DFT results

Crystal; Symmetry; Case; Theory; Remark; Result; lab value
Cs3IrO5; No. 127; -; r²SCAN; -; formation energy from the elements -1.1 eV/atom; -
AlBAs2; No. 115; -1% biaxial strain parallel to (001); GGA-PBEsol; -; "C13 64.65 GPa; C33 199.7 GPa; C44 73.53 GPa; elastic strain energy 2.029 meV/atom; direction-averaged in-plane stress σ_ip (positive for tension) -1.798 GPa; Poisson's ratio (Hill) 0.243"; -
NiPS; No. 198; -; r²SCAN, for the best-conducting or the mean polarisation; -; ħω_p of the lowest plasmon (most conductive polarisation or polarisation average) 22.16 eV; -
Bi2O2IBr; No. 31; -; r²SCAN; -; static dielectric constant κ 31; -
MgGeN2; No. 166; -; GGA-PBEsol; -; formation energy from the elements -0.5 eV/atom; -
CoHF3·H2O; No. 1; -; r²SCAN; -; "crystallographic density D_x 3.25 g/cm^3; signed distance to the hull of all other phases (positive above) 60 meV/atom; cohesive energy (E_coh) 3.77 eV/atom"; -
Sr3SnGeN2; No. 11; -; GGA-PBEsol; -; "net transport spin polarization along the majority-spin direction 0.0 %; plasma frequency anisotropy ω_p,max/ω_p,mid 6.0"; -
SrZrN2; No. 194; -; r²SCAN+rVV10; without LO-TO splitting; highest phonon wavenumber at q = 0 (without LO–TO splitting) 610 cm-1; -
Li2IrPt; No. 187; -; r²SCAN; -; "lowest intraband plasma frequency over all polarization directions 1.02 eV; maximum directional plasma frequency ω_p,max 8.49 eV; root-mean-square band velocity at E_F 7.24 10⁵ m/s; product of bulk resistivity and electron mean free path 8.9 10⁻¹⁶ Ω m²; ρ_0λ along the optimal transport axis 6.0 10⁻¹⁶ Ω m²; ρ_0λ along the worst transport axis 171.1 10⁻¹⁶ Ω m²"; -
Pd3Br2Cl4; No. 2; -; r²SCAN+rVV10; -; "crystallographic density D_x 4.83 g/cm^3; cohesive energy (E_coh) 2.97 eV/atom"; -
TlTaS3; No. 62; -; r²SCAN+rVV10; -; average volume per atom 23 A^3/atom; volume = 22.97 Å³/atom (diffraction)
RbZnVO4; No. 33; -; r²SCAN; -; "crystallographic density D_x 3.73 g/cm^3; signed distance to the hull of all other phases (positive above) -24 meV/atom; cohesive energy (E_coh) 4.92 eV/atom"; -
MgCdB2O5; No. 1; -; r²SCAN; -; net spin moment 0.0 μB/atom; -
Ti2TaN; No. 166; -; r²SCAN; -; formation energy from the elements -1.0 eV/atom; -
Li2TiTeO6; No. 146; -; r²SCAN; -; "crystallographic density D_x 4.43 g/cm^3; cohesive energy (E_coh) 4.88 eV/atom"; -
CsSnI2Cl; No. 62; -; r²SCAN+rVV10, averaged at 300 K; -; average effective mass of holes 1.49 m_e; -
SrIn2As2; No. 194; -; HSE; -; net spin moment 0.0 μB/atom; -
Tl2ZnAlTe5; Imm2; -; r²SCAN+rVV10; -; "signed distance to the hull of all other phases (positive above) 76 meV/atom; total DOS at the Fermi energy 0.11 per eV per atom"; -
Ho2Pd2SbTe; No. 115; -; r²SCAN; -; average volume per atom 24 A^3/atom; -
Mn2(PO4)(OH)·5H2O; No. 1; -; r²SCAN+U+rVV10; -; "largest atom-resolved magnetic moment 4.16 μ_B; magnetization 0.00 T; energy gain of the FM state over the most stable alternative spin configuration -21 meV per magnetic atom"; -
MgPtI6; No. 162; -; r²SCAN+rVV10; -; net spin moment 0.0 μB/atom; -
Lu6Co6Ni16Al; No. 225; double counting: fixed, kelvin: 600; PBEsol+DMFT at 600 K with a fixed double counting, paramagnetic; -; "PM-state E_gap (DMFT) 0.0 eV; DFT+DMFT mass enhancement factor 1.9; electronic specific heat coefficient γ per formula unit from dynamical mean-field theory 138.1 mJ/(mol K²); largest screened local moment along one axis from paramagnetic DMFT 0.8 μ_B; max. local √⟨m_z²⟩ (DMFT) 1.56 μ_B"; -
Ni2B; No. 140; -; GGA-PBEsol; -; "length of lattice vector a 4.919 Å; lattice parameter c 4.210 Å; crystallographic density D_x 8.360 g/cm^3; average nearest-neighbor distance ⟨d_NN⟩ 2.108 Å"; a = 4.992, c = 4.247 Å, density = 7.9 g/cm³ (298 K)
Al4P3As; No. 115; -; SevenNet-l3i5 (machine-learned potential); -; minimum optical phonon frequency ω_min at the Γ point (imaginary modes negative) 96.20 cm-1; -